tetragonal potassium lanthanum vanadium oxide KLaVO4 (space group P4/nmm) was studied in r²SCAN, where its volume equals 13.8 Å3/atom.
orthorhombic Na2Si2Se5 (space group Cmcm) was studied in r²SCAN+rVV10, where its volume equals 26.3 Å3/atom.
tetragonal lithium lanthanum nickel oxide Li2LaNiO4 (space group I-42m) was studied in r²SCAN+U, where its volume equals 11.5 Å3/atom.
Within GGA-PBE, cubic thulium magnesium sulfide Tm2MgS4 (space group Fd-3m) is found to have a volume of 24.1 Å3/atom.
Sn5Ge11 (space group Pm) was studied in LDA, where its volume equals 25.2 Å3/atom.
trigonal palladium silver tin antimonide PdAgSnSb (space group P3m1) was studied in GGA-PBE, where its volume equals 23.0 Å3/atom.
cubic hafnium platinum silicide HfPtSi (space group F-43m) (-1.5% biaxial strain in the (111) plane) was studied in rSCAN, where its volume equals 18.2 Å3/atom. As measured, unstrained HfPtSi (Pnma) has a volume of 15.91 Å³/atom (diffraction).
Within r²SCAN, MnGe5As2 (space group P3m1) is found to have a volume of 23.1 Å3/atom.
B4 ZnO (-0.5% biaxial strain in the (0001) plane) was studied in PW91, where its volume equals 12.3 Å3/atom. As measured, unstrained ZnO (P63mc) has a volume of 11.90 Å³/atom (293 K, diffraction).
Within GGA-PBEsol, tetragonal intermetallic Ti2TaAl5 (space group P4/mmm) is found to have a volume of 15.8 Å3/atom.
half-Heusler LiMgSb was studied in r²SCAN, where its volume equals 24.1 Å3/atom.
hexagonal strontium silicide Sr2Si (space group P-62m) was studied in GGA-PBE, where its volume equals 33.6 Å3/atom. In the lab, Sr2Si (Pnma) shows a volume of 33.35 Å³/atom (diffraction).
Within r²SCAN, orthorhombic strontium zinc arsenide Sr2ZnAs2 (space group Pmmn) is found to have a volume of 27.1 Å3/atom.
Within PET-OMat-S (machine-learned potential), cubic Li (space group Im-3m) (started as I-43d) is found to have a volume of 20.2 Å3/atom. When Li (Im-3m) is measured, the volume is 21.63 Å³/atom (293 K, diffraction).
Within r²SCAN+rVV10, gamma-NH4Br (space group P4/nmm) is found to have a volume of 10.7 Å3/atom. In the lab, it shows a volume of 11.70 Å³/atom (diffraction).
tetragonal titanium indium nitride TiInN2 (space group P4/mmm) was studied in GGA-PBEsol, where its volume equals 11.1 Å3/atom.